Measured properties

formula, source, unit cell volume [Å³]
"AlAs (zinc blende, F-43m, Z = 4)", measured, 185
"MnCoSi (Pnma, Z = 4, diffraction)", measured, 148
"Na2C3O7N4H4 (C2/c, Z = 8, 296 K, diffraction)", measured, 1720
"K (bcc, Im-3m, 2 atoms per cell)", measured, 152
"Ca2Al2SiO7 (gehlenite, P-421m, 24 atoms per cell)", measured, 300
"CePdIn4 (Cmcm, Z = 4, single crystal, single-crystal X-ray diffraction)", measured, 559
"MgSi7Ir3 (R-3c, hexagonal axes, 66 atoms per cell, 294 K, diffraction)", measured, 978
"AgCu3V4O12 (Im-3, 40 atoms per cell, 300 K, powder diffraction)", measured, 386
"Mg24Ho5 (αMn type, I-43m, Z = 2)", measured, 1420
"UOs4B4 (LuRu4B4 type, I41/acd, 72 atoms per cell, X-ray diffraction)", measured, 849
"Na (Im-3m, 2 atoms per cell, 78 K, diffraction)", measured, 76
"YB6 (CaB6 type, Pm-3m, Z = 1, polycrystal, prepared by borothermal method)", measured, 69
"La4Pb3 (I-43d, Z = 4, diffraction)", measured, 947
"Pd5GaAs (tetragonal, P4/mmm, Z = 1)", measured, 107
"U2SN2O10 (Cmce, 120 atoms per cell, diffraction)", measured, 2150
"LuRh3B (Pm-3m, 5 atoms per cell, powder)", measured, 70
"OsAl (B2, Pm-3m, Z = 1)", measured, 27
"B (tetragonal boron-I, P42/nnm, 50 atoms per cell, single crystal, needle-like crystals)", measured, 387
"VS (Pnma, 8 atoms per cell, diffraction)", measured, 113
"Ge2Bi2Te5 (trigonal, P-3m1, 9 atoms per cell)", measured, 276
"KNdO2 (α-NaFeO2 type, R-3m, hexagonal axes, Z = 3, X-ray powder diffraction)", measured, 208
"InSb (F-43m, 8 atoms per cell, single crystal, 300 K)", measured, 271
"CaZn5 (Zn5Ca type, P6/mmm, Z = 1)", measured, 107
"C5H5BrO (Cc, Z = 8, 295 K, diffraction)", measured, 1140
"InGaZn2O5 (P63/mmc, 18 atoms per cell, single crystal, single-crystal XRD)", measured, 211
"ZnCr2S4 (H1_1 (spinel type), Fd-3m, 56 atoms per cell, diffraction)", measured, 982
"Al3Nb (D022, I4/mmm, 8 atoms per cell)", measured, 127
"Si (Fd-3m, 8 atoms per cell, diffraction)", measured, 160
"BiTe2Pb2AuS3 (Pmmn, 18 atoms per cell, 293 K, diffraction)", measured, 474
"MnH6SO6 (P212121, Z = 4, 295 K, diffraction)", measured, 525
"V3P4O15 (Pnma, Z = 4, diffraction)", measured, 1120
"KAgO (I-4m2, Z = 8, diffraction)", measured, 536